First-principles data

Formula	Space group	Case	Functional	PBEsol band gap [eV]	experimental value
rock-salt ScS	Fm-3m	compare: structure	DFT (PBEsol)	0.00	band gap = 0 eV (metallic, no gap)